First-principles data

C₁₃H₁₀BrN₃ (#4) was studied in r2SCAN+rVV10 shifted to the HSE06 gap, where its lowest photon energy with direct absorption coefficient α_dir ≥ 1 μm⁻¹ equals 3.43 eV, its theoretical onset energy in excess of the band gap Eg equals 0.23 eV, its lowest photon energy with direct absorption coefficient α_dir ≥ 10 μm⁻¹ equals 3.51 eV, its 589 nm absorption coefficient due to k-conserving transitions equals 0.00 per μm and its ideal PCE at 0.5 μm absorber thickness (direct transitions only) equals 1.4 %.

Within r2SCAN, MoGa (#129) is found to have a stiffness matrix element C11 of 294 GPa, a stiffness matrix element C12 of 109 GPa, a stiffness matrix element C13 of 138 GPa, a stiffness matrix element C33 of 282 GPa, a stiffness matrix element C44 of 109 GPa and a stiffness matrix element C66 of 113 GPa.

Within r2SCAN+U, Cs₃Mg₂PuBr₉ (#164) is found to have a plutonium site moment of 5.56 μB.

Within WC, CaCdSn (#186) (same cell size and shape as SrCdSn) (remark: without LO-TO splitting) is found to have a highest phonon wavenumber at q = 0 (without LO–TO splitting) of 180 1/cm.

V3S (I-42m) was studied in r2SCAN, where its 400–700 nm absorption cross section per volume of a sphere in water in the small-particle limit equals 10 μm²/μm³ and its 700–1350 nm absorption cross section per volume of a sphere in water in the small-particle limit equals 3.1 μm²/μm³.

ScPtIn (#189) was studied in Eliashberg theory (on r2SCAN's linear response, with PBEsol's spin-orbit correction), where its ξ0 (clean limit, r2SCAN + any SOC correction) equals 130 nm, its λ⟨ω²⟩ (r2SCAN, with any SOC correction) equals 153 meV² and its α²F-weighted log-average phonon energy from r2SCAN, including any correction for SOC equals 10.9 meV.

TiRh₄Zn₂Ge (#123) ((001) in-plane biaxial strain of +2%) was studied in r2SCAN, where its strain component in the direction normal to (001) equals -2.560 %.

ScCuSSe (C2/m) was studied in PBEsol, where its theoretical Eg^dir equals 0.774 eV.

HfAu4 (I4/m) (-0.5% uniaxial strain along [001]) was studied in r2SCAN+SOC, where its near-Fermi-level density of states (DOS, window half-width ≈ 0.2 eV) equals 0.240 states/eV per atom, its energy difference ΔE with respect to the unstrained lattice equals 0.048 meV per atom and its applied uniaxial stress (σ > 0 for tension) equals -0.165 GPa.

Within PBEsol + spin-orbit coupling, Ta2Se (P4/nmm) is found to have a resistivity ρa at T = 300 K of 120 uOhm cm and a ρ (I ∥ c) at 300 K of 190 uOhm cm.

Within PBEsol, Al₃BP₃As (#25) ((001) in-plane biaxial strain of -1.5%) is found to have an energy difference ΔE with respect to the unstrained lattice of 4.044 meV per atom and an average of the two in-plane principal stresses (tension taken as positive) of -2.388 GPa.

Within HSE06, CaCuRuGe₂ (#119) is found to have a minimum optical phonon frequency ω_min at the Γ point (imaginary modes negative) of 127.8 1/cm.

Within WC, YSc₇N₈ (#225) is found to have a theoretical ε(lowest unoccupied) − ε(highest occupied) of 0.037 eV.

Within r2SCAN+rVV10 with HSE06 band edges, Cmcm InPO4(011) on Cm AlGa3N4(010) [wurtzite (11-20)] is found to have a valence band offset (InPO₄ relative to AlGa₃N₄) of -1.27 eV and a conduction band offset (InPO₄ relative to AlGa₃N₄) of -0.471 eV.

Zr₆MoRh₅ (#65) was studied in r2SCAN, where its ρλ along the worst axis equals 14.0 ×10⁻¹⁶ Ω m².

Within mBEEF, Ag substituting for Mg in Mg2Ni3As (P63/mmc) (1 in 12) (remark: doubtful: it includes the strain energy of another functional's geometry) is found to have an energy of substitution of 1.04 eV.

Within r2SCAN+rVV10 with HSE06 band edges, monolayer MoSSe (S side down) supported on Sb (011̄2) (remark: this method failed a lab check: a barrier's change between two contacts, against spectra) is found to have a ΦBn of 0.245 eV and a ΦBp of 1.703 eV.

K₃Mn₂SnCl₉ (#164) was studied in r2SCAN+U+rVV10, where its E_f equals -1.75 eV per atom.

Within HSE06, a (0001)-oriented surface of Li₇NbO₆ (#146) (outermost layer 3 Li, subsurface 3 O and Li, from the bulk band edges) is found to have a surface electron affinity (EA) of -0.19 eV.

Within r2SCAN, CeCoAl (#12) is found to have a 5d-projected electron count per Ce site in the occupied bands of 2.7, a cerium 5d band centre (filled states only, Fermi level at zero) of -2.79 eV, a 4f-projected electron count per Ce site in the occupied bands of 1.1, a cerium 4f band centre (filled states only, Fermi level at zero) of -1.60 eV, a 3d-projected electron count per Co site in the occupied bands of 7.9 and a cobalt 3d band centre (filled states only, Fermi level at zero) of -2.54 eV.

Zr₅Ru₁₉P₁₂ (#189) was studied in r2SCAN, where its ρλ along the worst axis equals 88.5 ×10⁻¹⁶ Ω m².

Within r2SCAN+rVV10, NpSe₂BrCl (#2) is found to have a hole DOS mass mdh of 13 m_e, a valence-band effective DOS at 300 K of 1.2e+21 cm⁻³ and a separation of the two highest valence bands in the VBM spin channel of 0.03 eV.

lanthanum orthophosphate (#63) (300 K) was studied in r2SCAN, where its upper cut-off frequency enclosing 50% of the integrated spectral thermal conductivity κ(ω) for 100 nm grains equals 81 1/cm and its upper cut-off frequency enclosing 90% of the integrated spectral thermal conductivity κ(ω) for 100 nm grains equals 183 1/cm.

Within r2SCAN, lithium hexafluorotitanate (#162) (+2.25% [0001]/[11̄00] shear strain) is found to have an energy difference ΔE with respect to the unstrained lattice of 0.801 meV per atom and a σ_shear of 1.135 GPa.

Within r2SCAN, YbH2 (P63/mmc) is found to have a shear modulus of elasticity of 41.1 GPa, a Young's modulus (Y) of 102 GPa, a transverse contraction ratio of 0.24, a theoretical density of 9.28 g/cc, a hydrostatic bulk modulus of 63.2 GPa and an elastic anisotropy (universal index) of 0.37. Experiment gives YbH2 (Pnma) a bulk modulus of 40.2 GPa (powder, compression in methanol-ethanol). Experiment gives YbH2 (orthorhombic, Pnma) a density of 8.09 g/cm³.

CrB-type niobium monoboride was studied in r2SCAN, where its a equals 3.298 Å, its cell parameter along the b axis equals 8.744 Å, its lattice constant c equals 3.167 Å, its theoretical density equals 7.542 g/cc, its average nearest-neighbor distance equals 2.146 Å and its shortest B–X distance (X in the first shell) equals 1.884 Å. Measurements on it find a = 3.298, b = 8.724, c = 3.166 Å (diffraction, on the paper's own axes) and a density of 7570 kg/m³ (δ, CrB type).

Within r2SCAN, SrPt₂Au₃ (#191) is found to have an atomic volume of 20.2 A^3/atom.

Within the study of doping limits (r2SCAN, against HSE06's band edges), rutile SnO2 (P42/mnm) is found to have an n-type Fermi-level limit below EC of -2.518 eV and a lowest Fermi level attainable by p-type doping, referenced to the VBM of 0.58 eV.

Within r2SCAN, RuP₃ (#2) is found to have an E_f of -0.61 eV per atom.

Within r2SCAN+rVV10, Nb₃SBr₄Cl₃ (#156) is found to have an effective hole mass parallel to the ab plane of 7.7 m_e and a c-axis hole effective mass of 11 m_e.

Within HISS, a (100)-oriented surface of Ir₈Rh (#139) (8.1 Å thick film) is found to have a theoretical E_gap of 0.00 eV.

Mo₃Ta₅ (#123) was studied in PBEsol, where its near-Fermi-level density of states (DOS, window half-width ≈ 0.2 eV) equals 0.869 states/eV per atom.